Computed values

Crystal & Symmetry & Case & experiment & Method & Remark & Result \\
\hline
niobium carbide (NbC) & P6₃/mmc, hexagonal & - & - & DFT-r2SCAN & - & ρ × λ (worst axis) 16.0 ×10⁻¹⁶ Ω m² \\
RhTe6Br3 & R-3c & (10-10) surface, ending in Br over Te, Te, Te and RhBr & - & r2SCAN+rVV10 & - & azimuthally averaged tensile surface stress 0.2 N/m \\
amorphous Sn64Ga36 oxide & - & - & - & r2SCAN+rVV10 & a learned potential made the glass & k_min(300 K) in the Cahill-Pohl model 1.0 W m-1 K-1; Cahill-Pohl lower limit to the thermal conductivity at high T 1.1 W m-1 K-1; longitudinal sound velocity vl 5.37 km/s; transverse elastic wave velocity 2.82 km/s \\
amorphous Sn57In43 oxide & - & - & - & r2SCAN+rVV10 & a learned potential made the glass & mean Z*_In 3.33 e; mean Z*_O -2.10 e; mean Z*_Sn 4.06 e \\
lanthanum nickel oxide (La₁₂Ni₆O₂₅) & C222, orthorhombic & - & - & r2SCAN+U & - & ⟨V_Bader⟩(La) 18.0 Å3; ⟨V_Bader⟩(Ni) 7.9 Å3; ⟨V_Bader⟩(O) 12.4 Å3 \\
Ti3N & P6322 & (11-21) surface & - & DFT-r2SCAN & - & E_surf 2.30 J/m2 \\
Sc₆GeP₂Te₃ & C2/m, monoclinic & - & - & DFT-r2SCAN & - & absorptive part ε2 of the interband dielectric function averaged from 800 to 2500 nm 5.6 \\
rutile (TiO₂) & - & - & volume 10.41 Å³/atom (diffraction) & SevenNet-0+D3(BJ) (machine-learned potential) & - & atomic volume 10.5 Å3/atom \\
CeYCu2O2Te2 & P4mm & - & - & DFT-r2SCAN & - & hull distance 37 meV atom⁻¹; atomization energy per atom 5.27 eV per atom; mass density 6.91 g/cm³; energy of formation including the spin-orbit interaction -2.006 eV per atom \\
intermetallic BaHg₂Bi & Pnma, orthorhombic & start: r²SCAN & - & G₀W₀@r2SCAN & - & Z(EF) from r2SCAN-based G0W0 0.71; G0W0 band narrowing at the Fermi level (r2SCAN starting point) 0.00 %; occupied quasiparticle bandwidth from one-shot GW on r2SCAN 5.94 eV \\
intermetallic Ba₂In₃Sn & Pmm2, orthorhombic & - & - & DFT-r2SCAN & - & imaginary part of the dielectric constant due to interband transitions at 0.5 eV 19; imaginary part of the dielectric constant due to interband transitions at 0.75 eV 15; imaginary part of the dielectric constant due to interband transitions at 1 eV 12; imaginary part of the dielectric constant due to interband transitions at 1.25 eV 12; imaginary part of the dielectric constant due to interband transitions at 1.5 eV 20; imaginary part of the dielectric constant due to interband transitions at 2 eV 16 \\
platinum tin sulfide (PtSnS₄) & P2/m, monoclinic & - & - & HSE06+SOC & - & intrinsic carrier concentration at 900 K 2.9e+15 cm^-3 \\
MgZrTeO6 & P-31c & at 600 K & - & DFT-r2SCAN & - & median mean free path (MFP) of heat-conducting phonons 8.9 nm; median group velocity of heat-carrying phonons 3.2 km/s; median lifetime of heat-carrying phonons 2.5 ps \\
Mg6ZrO8 & Fm-3m & Li on Mg's site & - & r2SCAN with HSE06 band edges & further charges may be stable; The perfect crystal gains by a distortion that a defect or a carrier set off in another calculation, so it is probably unstable at 0 K, and these numbers are for the undistorted form & luminescence band width at 300 K for capture of an electron by the defect with charge 0 0.70 eV \\
HgCd₅S₃Se₃ & P3m1, trigonal & - & - & BEEF-vdW & - & theoretical band-gap energy 0.30 eV \\
gallium aluminum arsenide (GaAl₂As₃) & Cc, monoclinic & As_Al, 4a (0.5, 0.08, 0.5) & - & r2SCAN with HSE06 band edges & - & (2+/1+) charge transition level above the VBM 0.61 eV; (2+/1+) charge transition level below the CBM 1.47 eV; (1+/0) charge transition level above the VBM 1.05 eV; donor ionization energy (1+/0) 1.03 eV; acceptor ionization energy (0/1-) 2.00 eV; (0/1-) charge transition level below the CBM 0.07 eV \\